Task: estimate the GGA-PBEsol result for NaGaIn2I6 (R-3).
Answer: elastic stiffness c13 9.36 GPa, elastic stiffness c33 14.46 GPa, elastic stiffness c44 3.65 GPa, Poisson's ratio (Voigt–Reuss–Hill average) 0.376, polycrystalline longitudinal sound velocity 1.911 km/s and polycrystalline shear wave velocity 0.853 km/s

Q: What does GGA-PBEsol give for VMnZn (I4mm)?
A: The elastic stiffness c13 is 130.0 GPa, the elastic stiffness c33 is 227.8 GPa, the elastic stiffness c44 is 65.56 GPa, the Poisson's ratio (Voigt–Reuss–Hill average) is 0.308, the polycrystalline longitudinal sound velocity is 6.143 km/s and the polycrystalline shear wave velocity is 3.234 km/s.

Task: estimate the r²SCAN result for BaCdO2 (P4/mmm).
Answer: elastic stiffness c13 59.45 GPa, elastic stiffness c33 169.6 GPa, elastic stiffness c44 42.81 GPa, Poisson's ratio (Voigt–Reuss–Hill average) 0.304, polycrystalline longitudinal sound velocity 4.706 km/s and polycrystalline shear wave velocity 2.497 km/s

Task: estimate the HSE result for Mg₂HgBeS₄ (R3m).
Answer: elastic stiffness c13 45.44 GPa, elastic stiffness c33 135.4 GPa, elastic stiffness c44 17.68 GPa, Poisson's ratio (Voigt–Reuss–Hill average) 0.356, polycrystalline longitudinal sound velocity 4.910 km/s and polycrystalline shear wave velocity 2.324 km/s

Task: estimate the GGA-PBEsol result for ZnAg₂Au (I4/mmm).
Answer: elastic stiffness c13 114.8 GPa, elastic stiffness c33 157.0 GPa, elastic stiffness c44 40.66 GPa, Drude ħω_p (rms average over x, y and z) 8.476 eV, bare in-plane plasma frequency ωp,ab 8.334 eV and Drude plasma energy ħω_p along the c axis 8.755 eV

Task: estimate the r²SCAN result for AgKH₃ (I4/mmm).
Answer: elastic stiffness c13 12.95 GPa, elastic stiffness c33 39.43 GPa, elastic stiffness c44 20.70 GPa, Poisson's ratio (Voigt–Reuss–Hill average) 0.215, polycrystalline longitudinal sound velocity 3.315 km/s and polycrystalline shear wave velocity 1.997 km/s

Q: What does r²SCAN give for Mg₅S₄Te (I-4m2)?
A: The elastic stiffness c13 is 47.34 GPa, the elastic stiffness c33 is 62.50 GPa, the elastic stiffness c44 is 26.57 GPa, the Poisson's ratio (Voigt–Reuss–Hill average) is 0.345, the polycrystalline longitudinal sound velocity is 5.575 km/s and the polycrystalline shear wave velocity is 2.712 km/s.

Q: What does GGA-PBEsol give for HgAsP (P3m1)?
A: The elastic stiffness c13 is 18.13 GPa, the elastic stiffness c33 is 12.60 GPa, the elastic stiffness c44 is 2.93 GPa and the Poisson's ratio (Voigt–Reuss–Hill average) is 0.303.

Task: estimate the GGA-PBEsol result for LaTlS2 (R-3m).
Answer: elastic stiffness c13 32.76 GPa, elastic stiffness c33 64.21 GPa, elastic stiffness c44 25.86 GPa, Poisson's ratio (Voigt–Reuss–Hill average) 0.286, polycrystalline longitudinal sound velocity 3.567 km/s and polycrystalline shear wave velocity 1.953 km/s

Task: estimate the GGA-PBEsol result for B₄PAs₂Sb (R3m).
Answer: elastic stiffness c13 41.70 GPa, elastic stiffness c33 330.8 GPa, elastic stiffness c44 107.3 GPa, Poisson's ratio (Voigt–Reuss–Hill average) 0.159, calculated Vickers hardness (empirical relation) 17.90 GPa and polycrystalline longitudinal sound velocity 7.574 km/s

Q: What does WC give for Pb₂CaS₃ (P-3m1)?
A: The elastic stiffness c13 is 46.83 GPa, the elastic stiffness c33 is 94.22 GPa, the elastic stiffness c44 is 50.68 GPa, the Poisson's ratio (Voigt–Reuss–Hill average) is 0.263, the polycrystalline longitudinal sound velocity is 4.208 km/s and the polycrystalline shear wave velocity is 2.387 km/s.

Task: estimate the GGA-PBEsol result for ZrFe4Si2 (P42/mnm).
Answer: elastic stiffness c13 163.4 GPa, elastic stiffness c33 330.0 GPa, elastic stiffness c44 139.1 GPa, largest atomic spin magnetic moment 0.828 μ_B, Poisson's ratio (Voigt–Reuss–Hill average) 0.295 and polycrystalline longitudinal sound velocity 7.062 km/s

Task: estimate the optB88-vdW result for TlPd₂Pt (P4/mmm).
Answer: elastic stiffness c13 132.9 GPa, elastic stiffness c33 162.8 GPa, elastic stiffness c44 56.56 GPa, Poisson's ratio (Voigt–Reuss–Hill average) 0.392, polycrystalline longitudinal sound velocity 3.575 km/s and polycrystalline shear wave velocity 1.507 km/s

Task: estimate the GGA-PBEsol result for Ga₃FeNb₂ (P6₃/mmc).
Answer: elastic stiffness c13 119.0 GPa, elastic stiffness c33 288.8 GPa, elastic stiffness c44 117.0 GPa, largest atomic spin magnetic moment 0.942 μ_B, Poisson's ratio (Voigt–Reuss–Hill average) 0.266 and polycrystalline longitudinal sound velocity 5.944 km/s

Q: What does GGA-PBEsol give for Fe₆BGe₂ (P-62m)?
A: The elastic stiffness c13 is 148.4 GPa, the elastic stiffness c33 is 246.6 GPa, the elastic stiffness c44 is 124.8 GPa, the largest atomic spin magnetic moment is 2.272 μ_B, the Poisson's ratio (Voigt–Reuss–Hill average) is 0.306 and the polycrystalline longitudinal sound velocity is 6.204 km/s.

Task: estimate the GGA-PBEsol result for Zn₄FeSc₂Ge₂ (I4/mmm).
Answer: elastic stiffness c13 72.38 GPa, elastic stiffness c33 145.2 GPa, elastic stiffness c44 51.16 GPa, largest atomic spin magnetic moment 2.139 μ_B, Poisson's ratio (Voigt–Reuss–Hill average) 0.279 and polycrystalline longitudinal sound velocity 5.108 km/s

Q: What does HSE give for ZnIn₂Hf (I-4m2)?
A: The elastic stiffness c13 is 50.57 GPa, the elastic stiffness c33 is 138.4 GPa, the elastic stiffness c44 is 47.51 GPa, the Poisson's ratio (Voigt–Reuss–Hill average) is 0.266, the polycrystalline longitudinal sound velocity is 3.982 km/s and the polycrystalline shear wave velocity is 2.248 km/s.

Q: What does GFN1-xTB (tight binding) give for Mo4S2Se5Te (P3m1) (remark: doubtful: it relaxed to a cell whose proportions differ from the given one's by over 8%)?
A: The elastic stiffness c13 is 12.62 GPa, the elastic stiffness c33 is 88.51 GPa, the elastic stiffness c44 is 7.62 GPa and the Poisson's ratio (Voigt–Reuss–Hill average) is 0.283.

Task: estimate the GGA-PBEsol result for Al₂TiHf (P4/mmm).
Answer: elastic stiffness c13 88.85 GPa, elastic stiffness c33 171.6 GPa, elastic stiffness c44 112.0 GPa, Drude ħω_p (rms average over x, y and z) 5.055 eV, bare in-plane plasma frequency ωp,ab 5.212 eV and Drude plasma energy ħω_p along the c axis 4.726 eV

Q: What does GGA-PBEsol give for Sc₂SSeH₂ (P-3m1)?
A: The elastic stiffness c13 is 43.22 GPa, the elastic stiffness c33 is 225.7 GPa, the elastic stiffness c44 is 88.40 GPa, the Poisson's ratio (Voigt–Reuss–Hill average) is 0.179, the polycrystalline longitudinal sound velocity is 7.109 km/s and the polycrystalline shear wave velocity is 4.446 km/s.

Task: estimate the GGA-PBEsol result for EuGe2-type BaSi₂ (pressurized to 0.5 GPa).
Answer: elastic stiffness c13 36.31 GPa, elastic stiffness c33 81.65 GPa, elastic stiffness c44 55.45 GPa, Poisson's ratio (Voigt–Reuss–Hill average) 0.224, polycrystalline longitudinal sound velocity 5.088 km/s and polycrystalline shear wave velocity 3.035 km/s
In experiments on BaSi2 (Pnma) at ambient pressure, the longitudinal speed of sound is 4.1 km/s (measured sound velocity).

Q: What does GGA-PBEsol give for Zn₂Cd₃MgS₆ (P3m1)?
A: The elastic stiffness c13 is 47.08 GPa, the elastic stiffness c33 is 114.7 GPa, the elastic stiffness c44 is 16.83 GPa, the Poisson's ratio (Voigt–Reuss–Hill average) is 0.359, the polycrystalline longitudinal sound velocity is 4.673 km/s and the polycrystalline shear wave velocity is 2.192 km/s.

Task: estimate the GGA-PBEsol result for AuGeP (P3m1).
Answer: elastic stiffness c13 102.0 GPa, elastic stiffness c33 167.4 GPa, elastic stiffness c44 51.87 GPa, Poisson's ratio (Voigt–Reuss–Hill average) 0.344, polycrystalline longitudinal sound velocity 4.109 km/s and polycrystalline shear wave velocity 2.003 km/s

Task: estimate the GGA-PBEsol result for Ti4CoCu8Al3 (P4/mmm).
Answer: elastic stiffness c13 134.2 GPa, elastic stiffness c33 177.2 GPa, elastic stiffness c44 106.3 GPa, largest atomic spin magnetic moment 1.279 μ_B, Poisson's ratio (Voigt–Reuss–Hill average) 0.325 and polycrystalline longitudinal sound velocity 5.756 km/s